{"compound": "ScSb3Te6", "space_group": "R-3m", "system": "holes", "method": "r²SCAN with spin–orbit coupling", "remark": "The undoped crystal's own electrons and holes change the coefficient by 10 μV/K or more up to 10¹⁸ per cm³ at 600 K and up to 10¹⁹ at 900 K, and the second set's often at heavier doping and lower temperature too. Those values, of which some even have their sign reversed, hang on the gap, and on giving electrons and holes the same relaxation time. r2SCAN usually makes a gap too narrow. HSE06 gives these bands a gap of 0.87 eV", "Seebeck coefficient at 600 K (doping 1e+18 per cm³) [μV/K]": 535, "Seebeck coefficient at 600 K (doping 1e+19 per cm³) [μV/K]": 453, "Seebeck coefficient at 600 K (doping 1e+20 per cm³) [μV/K]": 264, "Seebeck coefficient at 600 K (doping 1e+21 per cm³) [μV/K]": 92}
{"compound": "MgCd2Se3", "space_group": "Cmc21", "system": "temperature: 600, bands: hse06, carriers: electrons, doping: 19", "method": "strained cells' stresses (r²SCAN+rVV10)", "longitudinal modulus, as AMSET was given it [GPa]": 72}
{"compound": "chalcopyrite CdSiAs2", "space_group": "I-42d", "system": "interstitial Si", "method": "r²SCAN with HSE06 band edges", "unpaired electrons (charge +2)": 0.00, "unpaired electrons (charge +1)": 1, "unpaired electrons (charge 0)": 0.00}
{"compound": "CuV2O6", "space_group": "P-1", "system": "-2% uniaxial strain along [001]", "method": "r²SCAN", "largest spin moment on one atom [μB]": 0.659, "energy relative to the unstrained cell [meV/atom]": 1.068, "uniaxial stress, positive in tension [GPa]": -1.430, "experiment": "unstrained CuV2O6 (triclinic, P-1): ordered moment = 0.7 μB (for Cu, 0 K, powder neutron diffraction with NMR extrapolation)"}
{"compound": "NaLiNb2Se4", "space_group": "P-3m1", "method": "PBEsol", "bulk modulus [GPa]": 72}
{"compound": "AsP", "space_group": "P2/m", "system": "2D form, 3 ML", "method": "rMGGAC", "work function [eV]": 4.32}
{"compound": "Sc2Sb/GaAs(110) contact", "method": "r²SCAN with HSE06 band edges", "remark": "this method failed its lab check", "electron barrier [eV]": 0.51, "hole barrier [eV]": 0.72}
{"compound": "Mg5Al", "space_group": "P-62m", "method": "r²SCAN", "states at the Fermi level [per eV per atom]": 0.45}
{"compound": "WRu3", "space_group": "I4/mmm", "method": "MACE-MPA-0 (machine-learned potential)", "lowest optical phonon at the zone centre (negative if imaginary) [cm⁻¹]": 103.4}
{"compound": "PNF2", "space_group": "Cmc21", "method": "r²SCAN", "remark": "signs depend on the cell's orientation", "second-harmonic coefficient (d33) [pm/V]": 2.15, "second-harmonic coefficient (d32) [pm/V]": -0.70, "second-harmonic coefficient (d31) [pm/V]": -0.22}
{"compound": "Nb3Te4(10-10) (P63/m)/WSi2(001) (I4/mmm) interface", "method": "r²SCAN+rVV10", "work of separation [J/m²]": 1.68, "shortest distance across [Å]": 2.45, "contact potential [eV]": -1.00}
{"compound": "Pt3Te2", "space_group": "R32", "method": "PET-OMat-S (machine-learned potential)", "energy of formation [eV per atom]": -0.23}
{"compound": "bismuth tetratitanate", "space_group": "C2/m", "method": "r²SCAN", "density [g/cm³]": 6.29, "energy above competing phases [meV/atom]": -2, "cohesive energy [eV/atom]": 5.96, "experiment": "Bi2Ti4O11 (C2/c): density = 6.1 g/cm³ (single crystal, pycnometric)"}
{"compound": "ScMgCu2", "space_group": "P4/mmm", "method": "r²SCAN", "permittivity at 633 nm (ε1)": -4.7, "permittivity at 633 nm (ε2)": 15}
{"compound": "IrAsP", "space_group": "P21/c", "method": "r²SCAN with spin–orbit coupling", "remark": "The undoped crystal's own electrons and holes change the coefficient by 10 μV/K or more up to 10¹⁸ per cm³ at 900 K, and the second set's often at heavier doping and lower temperature too. Those values hang on the gap, and on giving electrons and holes the same relaxation time. r2SCAN usually makes a gap too narrow. HSE06 gives these bands a gap of 1.30 eV", "undoped conductivity over relaxation time (best conducting, 600 K) [×10¹⁸ per Ω m s]": 0.0011, "undoped conductivity over relaxation time (best conducting, 900 K) [×10¹⁸ per Ω m s]": 0.040, "undoped conductivity over relaxation time (second, 600 K) [×10¹⁸ per Ω m s]": 0.00089, "undoped conductivity over relaxation time (second, 900 K) [×10¹⁸ per Ω m s]": 0.033, "undoped conductivity over relaxation time (third, 600 K) [×10¹⁸ per Ω m s]": 0.00053, "undoped conductivity over relaxation time (third, 900 K) [×10¹⁸ per Ω m s]": 0.021}
{"compound": "indium monoselenide", "space_group": "I4/mcm", "method": "r²SCAN+rVV10", "mean Bader basin volume (In) [Å³]": 22.8, "mean Bader basin volume (Se) [Å³]": 31.9}
{"compound": "ZrV6P4", "space_group": "P-6m2", "method": "r²SCAN", "shear modulus [GPa]": 90.2, "Young's modulus [GPa]": 232, "Poisson ratio": 0.29, "density [g/cm³]": 5.77, "hydrostatic bulk modulus [GPa]": 180, "universal anisotropy index": 0.38}
{"compound": "CsLaCdTe3", "space_group": "Cmcm", "system": "n-type carriers", "method": "r²SCAN with spin–orbit coupling", "highest power factor over relaxation time (300 K) [×10¹⁰ W/(m K² s)]": 6.6, "highest power factor over relaxation time (600 K) [×10¹⁰ W/(m K² s)]": 14, "highest power factor over relaxation time (900 K) [×10¹⁰ W/(m K² s)]": 22}
{"compound": "C10H12IN3", "space_group": "P-1", "method": "r²SCAN+rVV10", "mean Bader basin volume (C) [Å³]": 11.0, "mean Bader basin volume (H) [Å³]": 6.5, "mean Bader basin volume (N) [Å³]": 10.8, "mean Bader basin volume (I) [Å³]": 52.7}
{"compound": "Ag2GeTe3", "space_group": "Cmc21", "method": "r²SCAN+rVV10", "vibrational free energy (50 K) [meV/atom]": 18, "vibrational free energy (100 K) [meV/atom]": 9, "vibrational free energy (200 K) [meV/atom]": -23, "vibrational free energy (298 K) [meV/atom]": -67, "vibrational free energy (600 K) [meV/atom]": -245, "vibrational free energy (1000 K) [meV/atom]": -540}
{"compound": "1T-titanium diselenide", "space_group": "P-3m1", "method": "HSE06 with spin–orbit coupling", "undoped Seebeck coefficient (300 K) [μV/K]": -16, "undoped Seebeck coefficient (600 K) [μV/K]": -17, "undoped Seebeck coefficient (900 K) [μV/K]": -16}
{"compound": "monoclinic barium magnesium disilicate", "system": "(0 0 1) surface, Ba termination above O", "method": "r²SCAN", "outer atoms move out from slab middle (Ba) [Å]": -0.13}
{"compound": "MnFeN", "space_group": "P31m", "method": "LDA", "bulk modulus [GPa]": 146}
{"compound": "CdZnSeS", "space_group": "P3m1", "method": "r²SCAN with spin–orbit coupling", "undoped conductivity over relaxation time (a, 900 K) [×10¹⁸ per Ω m s]": 0.00020, "undoped conductivity over relaxation time (c, 900 K) [×10¹⁸ per Ω m s]": 0.00021}
{"compound": "tau-manganese aluminum", "space_group": "P4/mmm", "system": "ε_biax = -2.4% in the (110) plane", "method": "HSE03", "remark": "doubtful", "lowest optical phonon at the zone centre (negative if imaginary) [cm⁻¹]": 251.6}
{"compound": "RbCuMoCl6", "space_group": "C2", "method": "r²SCAN+U+rVV10 shifted to the HSE06 gap", "refractive index at long wavelengths": 1.84, "electronic permittivity": 3.39, "refractive index at 589 nm": 1.93, "birefringence at long wavelengths": 0.126, "birefringence at 589 nm": 0.583, "onset of direct absorption at 1 per μm [eV]": 1.73}
{"compound": "SrMoNiP2", "space_group": "I-4m2", "method": "r²SCAN", "colour CIELAB (L*)": 72, "colour CIELAB (a*)": -4, "colour CIELAB (b*)": 7, "colour CIELAB (C*)": 8}
{"compound": "(NS2)7(NTeS)(AsF6)8", "space_group": "Cm", "method": "rev-vdW-DF2", "density [g/cm³]": 2.87, "energy above competing phases [meV/atom]": 101}
{"compound": "Al2SSe2", "space_group": "Imm2", "method": "r²SCAN", "mean electron mass [electron masses]": 0.38}
{"compound": "HfFe4Sb", "space_group": "F-43m", "system": "antimony-121 Mössbauer spectra", "method": "r²SCAN", "isomer shift against InSb (Sb) [mm/s]": 2.50, "quadrupole coupling (Sb) [mm/s]": 0.00}
{"compound": "CsAgO", "space_group": "I4/mmm", "system": "Pb dopant on an Ag site, 1 out of 12", "method": "HSE06", "theoretical widest gap near the Fermi level [eV]": 1.689, "theoretical gap between filled and empty levels [eV]": 0.975, "net spin moment of the cell [μB]": 1, "largest spin moment on one atom [μB]": 0.075}
{"compound": "lead iodide", "system": "2D form", "method": "HSE06@PBE", "theoretical band gap [eV]": 3.19}